Computed values

compound; symmetry; system; experiment; method; remark; result
monoclinic LaTa3O9; C2/m; -; -; DFT (r2SCAN); doubtful: it includes the strain energy of another functional's geometry; formation energy -3.3 eV per atom
trigonal EuZn2Sb2; P-3m1; -; saturation moment per atom = 1.318 μB (trigonal, single crystal, in a saturating field, 1.72 K, SQUID magnetisation); r2SCAN+rVV10; the magnetic order is undecided; net magnetization 1.4 μ_B/atom
cubic Co3CdN; Pm-3m; double counting: fixed, kelvin: 600; -; PBEsol+DMFT at 600 K with a fixed double counting; -; magnetic-ion character at the poorer band edge in DMFT, set to 0 if gapless or if a wide band determines the gap 0.0 %
tetragonal La2PtCuSb4; I-42m; treated as non-magnetic; -; DFT (r2SCAN); -; volume per atom 26 Å³/atom
trigonal AgV3S6; P31m; double counting: fixed, kelvin: 600; -; PBEsol+DMFT at 600 K with a fixed double counting, paramagnetic; -; "band gap of the paramagnetic state from DMFT 0.0 eV; DMFT mass enhancement 1.9; linear specific-heat coefficient γ (DMFT, per f.u.) 81.3 mJ/(mol K²); largest dynamically screened local magnetic moment along a single axis in the paramagnetic phase (DMFT) 0.8 μB; max. local √⟨m_z²⟩ (DMFT) 1.95 μB"
rhombohedral GeAs2Te4; R3m; -; -; vdW-DF3-opt2; -; formation energy 0.0 eV per atom
antifluorite Rb2S; Fm-3m; -0.8% biaxial strain in the (001) plane; unstrained Rb2S (Fm-3m): volume = 37.31 Å³/atom (diffraction); SevenNet-0 (machine-learned potential); -; volume per atom 40 Å³/atom
BaAc2Si2O8; R-3m; -; -; DFT (PBE); -; net magnetization 0.0 μ_B/atom
Ga2Sb2Te5; P3m1; -; -; r2SCAN+rVV10; -; "calculated density 5.89 g/cm3; atomisation energy per atom 2.93 eV per atom"
hexagonal NaCuSi; P6_3/mmc; -; -; DFT (PBEsol); -; softest optical mode frequency at q = 0 (negative if unstable) 65.35 cm⁻¹
tetragonal BaTaIr5B2; P4/mmm; -; -; DFT (PBE); -; volume per atom 17 Å³/atom
Ba2TiTeO6; Fm-3m; -; -; hybrid DFT (HSE06); -; calculated electronic band gap 2.5 eV